Simulation summary

HfGeS3 (Pnma, no. 62), 300 K
functional: r2SCAN+rVV10
median mean free path of heat-carrying phonons: 22 nm
thermal-conductivity-weighted median phonon group velocity: 1.8 km/s
median lifetime of heat-carrying phonons: 11 ps

SrBiO3 (C2/c, no. 15), H_i, Δμ from equilibrium with the host's decomposition products
functional: r2SCAN with HSE06 band edges
remark: further charges may be stable
defect formation energy with EF halfway between the VBM and CBM: 0.66 eV

Ba2Sc2(B2O5)(BO3)2 (C2/c, no. 15), valence-band holes
functional: HSE06 with spin–orbit coupling
Seebeck coefficient α for a doping density of 1e+18/cm³ at 300 K: 675 μV/K
Seebeck coefficient α for a doping density of 1e+19/cm³ at 300 K: 477 μV/K
Seebeck coefficient α for a doping density of 1e+20/cm³ at 300 K: 280 μV/K
Seebeck coefficient α for a doping density of 1e+21/cm³ at 300 K: 96 μV/K

Y6SnSb2 (P-62m)
functional: r2SCAN+rVV10
d ln M/d ln V: 1.52
modulus of hydrostatic compression: 64.2 GPa

YIrSe3 (Pnma, no. 62)
functional: HSE06+D3
remark: without LO-TO splitting
ω_max(Γ): 268 cm⁻¹

ErAu/3C-SiC(110) Schottky contact
functional: r2SCAN with HSE06 band edges
remark: this method failed its lab check; 4f levels left out
n-type SBH: 0.74 eV
p-type SBH: 1.48 eV

Sn2Si2CGe3 (Amm2, no. 38)
functional: LDA
lowest zone-center optical phonon frequency (negative if imaginary): 48.09 cm⁻¹

LaSnSe (I4/mmm, no. 139)
functional: r2SCAN+rVV10
lightness in the CIE L*a*b* color space: 64
a* coordinate in CIELAB color space: 2
yellowness (b*): -5
chroma in the CIE L*a*b* colour space: 6

(001) PbTi2O5 surface (Pmmn, no. 59), outermost layer Pb, subsurface 2 O and 2 Ti, from the bulk band edges
functional: r2SCAN
CBM depth below vacuum: 2.09 eV

KAu(NO3)4 (P21/c)
functional: r2SCAN
volume: 14.5 Å^3/atom
experiment: volume = 14.33 Å³/atom (diffraction)

RaZr(AsO4)2 (C2/m, no. 12)
functional: r2SCAN
energy separation ΔE to the next valence band: 0.04 eV

P63mc CdSe(11-20) on P-1 Bi4O7(010)
functional: r2SCAN+rVV10
work of separation (WoS): 0.727 J m⁻²
minimum distance across the interface d_min: 2.24 Å
interface dipole barrier: 2.43 eV

CsCl-type PrCd(100)/ZrSi2-type HfGe2(010) interface
functional: r2SCAN+rVV10
work of separation (WoS): 3.43 J m⁻²
minimum distance across the interface d_min: 3.08 Å
work function difference (PrCd minus HfGe2): -2.20 eV

B2O2S (P21/m, no. 11)
functional: r2SCAN+rVV10
volume: 13.9 Å^3/atom

PaFeSi2 (Pnma)
functional: r2SCAN
Bader partial charge averaged over Pa sites: 1.58 e
Bader partial charge averaged over Fe sites: -0.47 e
Bader partial charge averaged over Si sites: -0.55 e

TaNb2O6 (P42/mnm, no. 136)
functional: r2SCAN
D(EF) with spin-orbit interaction: 0.24 per eV per atom
cohesive energy with SOC: 6.95 eV per atom

defect chalcopyrite zinc aluminum telluride, Al_Zn
functional: r2SCAN+rVV10 with HSE06 band edges
E(+1/−1) - E_VBM: 2.13 eV
E_CBM - E(+1/−1): 0.31 eV

Mg6FeVO8 (Cmmm)
functional: r2SCAN+U shifted to the HSE06 gap
refractive index along the a axis at 589 nm: 1.87
index of refraction along b at a wavelength of 589 nm: 1.86
refractive index along the c axis at 589 nm: 1.85

Sc4Co2RuSn (R-3m)
functional: r2SCAN
unscreened plasma frequency: 1.24 eV
Fermi velocity vF (rms): 2.19 ×10⁵ m/s
resistivity–mean free path product (ρλ): 74.2 ×10⁻¹⁶ Ω m²
min. plasma freq.: 0.53 eV
highest plasma frequency ωp in any direction: 1.47 eV
product of resistivity and electron mean free path along the most favourable axis: 53.3 ×10⁻¹⁶ Ω m²

RbNa2SbS4 (I-42m, no. 121)
functional: r2SCAN+rVV10
average electron effective mass: 1.10 m_0

Hf4AgZn (P4/mmm, no. 123)
functional: r2SCAN
electric field gradient (EFG) Vzz at silver nuclei: -6.85 ×10²¹ V/m²
silver electric field gradient (EFG) asymmetry parameter: 0.00
electric field gradient (EFG) Vzz at zinc nuclei: -1.35 ×10²¹ V/m²
zinc electric field gradient (EFG) asymmetry parameter: 0.00
Zn quadrupolar coupling magnitude: 3.98 MHz
highest nuclear quadrupole resonance frequency of zinc: 1.19 MHz

CaPdIrO6 (P-31c, no. 163), 300 K
functional: r2SCAN
lattice component of thermal conductivity (κl): 9.9 W/(m K)
lattice thermal conductivity without isotope scattering: 10 W/(m K)
phonon thermal conductivity for a grain size of 100 nm: 6.7 W/(m K)
lattice component of thermal diffusivity: 4.1 mm²/s
ρc_v: 2.42 MJ/(m³ K)
specific-heat-weighted anharmonic phonon linewidth in percent of frequency: 0.88

In3Ge2 (P21/m)
functional: r2SCAN
magnetization M: 0.00 μB/atom

CrPd4Ag (Pmmm)
functional: r2SCAN
remark: metallic, and in good metals electrons carry most of the heat
Pugh's ratio B/G: 3.01
longitudinal sound velocity vL: 4.58 km/s
transverse speed of sound: 2.20 km/s
mean sound speed: 2.47 km/s
θD: 297 K
κ_min: 0.82 W/(m K)